{"formula": "B1 Ga1 Mo2", "sg": "P63/mmc", "xc": "r2SCAN meta-GGA", "⟨ε_2^inter⟩ (800–2500 nm)": 18}
{"formula": "YAsS3", "sg": "Ama2", "case": "at 600 K", "xc": "r2SCAN+rVV10", "force from third-order IFCs as % of that from second-order IFCs at classical thermal displacements": 27, "percentage share of four-phonon interactions in the scattering of heat-conducting phonons": 23, "off-diagonal contribution to lattice thermal conductivity in percent": 36}
{"formula": "CaCu10Ag", "sg": "Pmmm", "xc": "r2SCAN meta-GGA", "d_NN(Cu–Cu) [Å]": 2.42, "nearest-neighbour bond length d(Cu–Ag) [Å]": 2.71, "nearest-neighbour bond length d(Ca–Cu) [Å]": 2.90}
{"formula": "hexagonal Mn5Si3", "sg": "P63/mcm", "expt.": "ordered moment 2.3 μB (for Mn, the largest of the sites' moments)", "xc": "LAK", "site-resolved spin magnetic moment of Mn [μB]": 3.43}
{"formula": "CoNi6Rh2", "sg": "C2/m", "xc": "r2SCAN meta-GGA", "formation energy [eV/atom]": 0.02}
{"formula": "Li4 Pu3 S8 Y1", "sg": "R-3m", "xc": "r2SCAN meta-GGA", "computed band gap E_g [eV]": 0.73}
{"formula": "AgTaO(SeO3)2", "sg": "Cmcm", "xc": "r2SCAN+rVV10", "per-atom electron population of the occupied Ag(4d) states": 9.9, "barycentre of the filled part of the Ag 4d band referenced to the valence band edge E_v [eV]": -1.44, "per-atom electron population of the occupied Ta(5d) states": 2.3, "barycentre of the filled part of the Ta 5d band referenced to the valence band edge E_v [eV]": -5.20, "per-atom electron population of the occupied Se(4p) states": 2.0, "barycentre of the filled part of the Se 4p band referenced to the valence band edge E_v [eV]": -5.93}
{"formula": "Co1 Mn1 O4", "sg": "C2/m", "case": "2D slab, layer count 3", "xc": "r2SCAN+D3(BJ)", "magnetic moment per atom [μB per atom]": 0.67}
{"formula": "Ca3 Ge2 In3 Ir1", "sg": "P-62m", "case": "(10-10)-oriented surface, t_film = 12.6 Å", "xc": "optB88-vdW", "workfunction [eV]": 2.80}
{"formula": "C3H6NSb", "sg": "C2/c", "case": "at 2 GPa", "xc": "DD-RSH-CAM", "computed band gap E_g [eV]": 5.32}
{"formula": "Ti4O5(001) on Tm(10-11)", "xc": "r2SCAN+rVV10", "interfacial work of separation [J/m2]": 2.24, "shortest nearest-neighbor distance across the interface [Å]": 2.18, "Φ(Ti4O5) − Φ(Tm) [eV]": -1.29}
{"formula": "Ge2 K2 O7 Zr1", "sg": "C2/c", "case": "electron transport", "xc": "r2SCAN+SOC", "Seebeck coefficient at 600 K and a carrier concentration of 1e+18 cm⁻³ [μV K⁻¹]": -502, "Seebeck coefficient at 600 K and a carrier concentration of 1e+19 cm⁻³ [μV K⁻¹]": -307, "Seebeck coefficient at 600 K and a carrier concentration of 1e+20 cm⁻³ [μV K⁻¹]": -136, "Seebeck coefficient at 600 K and a carrier concentration of 1e+21 cm⁻³ [μV K⁻¹]": -65}
{"formula": "Au4 Zn3 Zr1", "sg": "R-3m", "xc": "r2SCAN meta-GGA", "interband imaginary permittivity ε″ at 3 eV": 12, "interband imaginary permittivity ε″ at 5 eV": 6.2}
{"formula": "Ir1 O8 Ru3", "sg": "Immm", "xc": "time-dependent r2SCAN", "energy loss at the strongest EEL peak by time-dependent density functional theory [eV]": 31.8}
{"formula": "ordered GeSe0.25S0.75", "sg": "Pm", "case": "p-type carriers", "xc": "HSE06+SOC", "Seebeck coefficient at 300 K and a carrier concentration of 1e+18 cm⁻³ [μV K⁻¹]": 498, "Seebeck coefficient at 300 K and a carrier concentration of 1e+19 cm⁻³ [μV K⁻¹]": 306, "Seebeck coefficient at 300 K and a carrier concentration of 1e+20 cm⁻³ [μV K⁻¹]": 145, "Seebeck coefficient at 300 K and a carrier concentration of 1e+21 cm⁻³ [μV K⁻¹]": 60}
{"formula": "SrBe2AsP", "sg": "I4mm", "xc": "r2SCAN meta-GGA", "nearest-neighbour bond length d(Be–P) [Å]": 2.24, "nearest-neighbour bond length d(Be–As) [Å]": 2.31, "nearest-neighbour bond length d(Sr–P) [Å]": 3.21}
{"formula": "Hg2 Mg1 Te3", "sg": "Imm2", "case": "(010)-oriented surface, t_film = 6.9 Å", "xc": "r2SCAN meta-GGA", "E_vac − E_VBM [eV]": 5.64}
{"formula": "Cu3 P1 S2 Se2", "sg": "Pmn21", "case": "arsenic on the sulfur site (As_S), growth conditions giving the lowest defect formation energy", "xc": "r2SCAN with HSE06 band edges", "formation energy in the 0 charge state with the Fermi level at the valence band maximum [eV]": 1.36, "formation energy in the -1 charge state with the Fermi level at the valence band maximum [eV]": 1.51}
{"formula": "As5Se8", "sg": "F-43m", "xc": "r2SCAN+rVV10", "volume-normalised absorption cross-section of a small spherical particle in water over 400–700 nm [μm²/μm³]": 5.9, "volume-normalised absorption cross-section of a small spherical particle in water over 700–1350 nm [μm²/μm³]": 2.3}
{"formula": "C4H14GaN", "sg": "Pnma", "xc": "r2SCAN+rVV10", "energy separation between the two highest valence bands [eV]": 0.00}
{"formula": "lead metatantalate", "sg": "P4/mmm", "case": "+2.25% uniaxial strain parallel to [001]", "xc": "SevenNet-l3i5+D3(BJ) (machine-learned potential)", "atomic volume [Å³ per atom]": 14.2}
{"formula": "Al5 Co4 Si1", "sg": "C2/m", "xc": "r2SCAN meta-GGA", "maximum ρλ over the transport axes [×10⁻¹⁶ Ω m²]": 16.7}
{"formula": "Sc5Si3/Si(100) interface, with Ir segregation", "xc": "r2SCAN with HSE06 band edges", "remark": "this method failed its lab check", "Schottky barrier to the conduction band [eV]": 0.25, "Schottky barrier to the valence band [eV]": 0.86}
{"formula": "F6 Ni2 Pd1", "sg": "P42/mnm", "xc": "r2SCAN+U", "electron DOS effective mass [m0]": 5.3, "effective density of states in the conduction band at 300 K [cm⁻³]": 3.1e+20, "gap to the next-higher conduction band in the same spin channel [eV]": 0.01, "hole effective mass m_p* [m0]": 3.8, "hole DOS effective mass [m0]": 8.1, "N_v at 300 K [cm⁻³]": 5.8e+20}